Ba2ZnSi2O7 (C2/c), (110) surface, ending in O over O and Si / r²SCAN / filled surface states above valence top: 0.82 eV / tensile surface stress averaged over directions: 0.0 N/m
film of lead (111) on germanium dioxide (0001) (quartz type) / r2SCAN+rVV10 with HSE06 band edges / electron barrier: 0.22 eV
film of thallium (0001) on N-ended ε-Fe2N-type ditantalum nitride (1̄21̄1) / r2SCAN+rVV10 / work of separation: 1.42 J/m² / work of adhesion (at most twice the metal's surface energy): 0.938 J/m² / contact angle: 0 degrees / spacing: 1.81 Å
La₄Ti₅Te₃O₂₄ (No. 1) / r²SCAN / mean Bader basin volume (La): 18.7 Å³ / mean Bader basin volume (Ti): 7.0 Å³ / mean Bader basin volume (Te): 10.6 Å³ / mean Bader basin volume (O): 14.1 Å³
thortveitite-type Sc2Ge2O7 (C2/m), +1.5% biaxial strain in the (100) plane / rigid-ion Morse (force field) / energy relative to the unstrained cell: 4.554 meV/atom / mean in-plane stress, positive in tension: 3.831 GPa
RbTlRhCl6 (P312) / r2SCAN+rVV10 / field gradient Vzz (Rb): -1.98 ×10²¹ V/m² / field gradient's asymmetry (Rb): 0.00 / quadrupole coupling size (Rb): 6.40 MHz / highest NQR line (Rb): 3.20 MHz / field gradient Vzz (Tl): 11.3 ×10²¹ V/m² / field gradient's asymmetry (Tl): 0.00
Pd2Pt2P (Ccc2) / r²SCAN / resistivity times mean free path along worst axis: 24.9 ×10⁻¹⁶ Ω m²
Ca₂SiB₂O₇ (No. 113), substitutional fluorine impurity at the oxygen site, 4e site (0.36, 0.86, 0.75) / r2SCAN with HSE06 band edges / transition level above valence band (+1/-1): 6.07 eV / transition level below conduction band (+1/-1): 1.65 eV
PtPd₂Ni₆ (No. 12) / EAM (force field) / shear modulus (Hill average): 55.47 GPa / Young's modulus (Hill average): 150.4 GPa / Poisson's ratio (Hill average): 0.355 / longitudinal speed of sound in a polycrystal: 4.626 km/s / transverse speed of sound in a polycrystal: 2.191 km/s / elastic Debye temperature: 319.4 K
LaCu₂AsP (No. 107) / GGA-PBEsol / resistivity times mean free path, ρλ (in the basal plane): 24.90 10⁻¹⁶ Ω m² / resistivity times mean free path, ρλ (along c): 10.80 10⁻¹⁶ Ω m² / Poisson's ratio (Hill average): 0.309 / longitudinal speed of sound in a polycrystal: 4.824 km/s / transverse speed of sound in a polycrystal: 2.537 km/s / elastic Debye temperature: 327.4 K
Rb₂MnP₂S₆ (No. 14) / r2SCAN+rVV10 and HSE06 / electronic permittivity: 3.96 / ionic permittivity: 3.95 / refractive index: 1.99 / birefringence: 0.238 / reflectance below the gap: 0.110 / electronic polarisability: 32.9 Å³ per formula unit
niobium nitride (100) (Fm3̄m)/strontium cyanamide (011̄2) (R3̄m) interface / r2SCAN+rVV10 / shortest distance across: 2.29 Å / interface dipole: 1.22 eV
Bi6VO12 (R-3) / r²SCAN (remark: has imaginary modes; may be too low, without LO-TO splitting) / highest phonon frequency: 695 cm-1
Cd2SSe (Pmmn), (001) surface, 7.8 Å film / r²SCAN / surface energy: 0.54 J/m2
BaIrRhB₂ (No. 119) / PBEsol+DMFT / largest lasting moment of a d shell in the paramagnet: 0.019 μB / largest instantaneous moment of a d shell: 1.206 μB / mass enhancement of the quasiparticles: 1.018
Nb₃B₄ (001) (Immm)/YNiBi (100) (F4̄3m) interface / r2SCAN+rVV10 / shortest distance across: 2.14 Å / interface dipole: 0.531 eV
Ti₈In₄CN₃ (No. 164) / r²SCAN / bulk modulus: 144 GPa
PbVO2(SeO3)F (Pbca) / LDA / volume: 13.5 Å³/atom; vs experimental value: volume 14.46 Å³/atom (293 K, diffraction)
Mg₁₂RuIn₆ (No. 148) / r²SCAN / mean Bader basin volume (Mg): 9.7 Å³ / mean Bader basin volume (Ru): 38.7 Å³ / mean Bader basin volume (In): 43.1 Å³
Mo₅Sb₄ (No. 87) / r²SCAN / bulk modulus: 120 GPa
Mg₂Pd₅Au₂ (No. 12) / r²SCAN / calculated band gap with spin-orbit coupling: 0.00 eV
La₂ZnN₂ (No. 139) / r²SCAN / unscreened plasma energy of free electrons: 4.26 eV / least unscreened plasma energy over polarisations: 3.56 eV / lowest plasmon: 3.11 eV / width of clear window above plasmon: 0.00 eV / plasmonic quality −ε1/ε2 at 633 nm: 0.19 / sunlight absorbed by an opaque piece: 54 %
half-Heusler HfIrBi (No. 216) / r²SCAN / sunlight absorbed by an opaque piece: 58 % / daylight through a 10 nm film: 30 % / mean interband ε2 from 800 to 2500 nm: 5.1
largely disordered AuSc on hafnium oxide, with 4.5 interfacial O atoms per nm² / r²SCAN (remark: a learned potential made the glass) / work function of the parted electrode: 3.645 eV
LiZnAs (No. 216), at the lattice parameters of LiZnP / LDA / shear modulus (Hill average): 56.62 GPa / Young's modulus (Hill average): 143.6 GPa / elastic constant C11: 160.9 GPa / elastic constant C12: 74.25 GPa / elastic constant C44: 67.72 GPa
2H-MoS₂ (No. 194), substitutional oxygen impurity at the sulfur site / HSE (remark: shallow levels aren't counted) / only stable charge: 0 e
chalcopyrite-type ZnSnSb₂, +0.75% (110) biaxial strain / GGA-PBEsol / volume: 31.3 Å³/atom
AgScSe₂ (No. 164), native selenium interstitial / r2SCAN with HSE06 band edges / transition level above valence band (+1/0): 0.11 eV / transition level below conduction band (+1/0): 1.41 eV / transition level above valence band (0/-2): 1.19 eV / transition level below conduction band (0/-2): 0.33 eV
CrMnNi₄Sn₂ (No. 166) / r²SCAN / electrons per atom (filled shells, Sn 5s): 1.4 / band centre from the Fermi level (filled shells, Sn 5s): -8.84 eV / electrons per atom (filled shells, Sn 5p): 3.3 / band centre from the Fermi level (filled shells, Sn 5p): -4.29 eV
Ba8PdPt2In (P2/m) / r²SCAN / permittivity at 633 nm (ε1): -7.0 / permittivity at 633 nm (ε2): 10
Sr2FeO3Br (P4/nmm), at 600 K / r2SCAN+U+rVV10 / median free path (heat carriers): 9.9 nm / median speed (heat carriers): 2.6 km/s / median lifetime (heat carriers): 3.6 ps
Ba₃CdTa₂O₉ (No. 164) / r2SCAN with HSE06 band edges / p type limit above valence band: 1.75 eV / n type limit below conduction band: 1.35 eV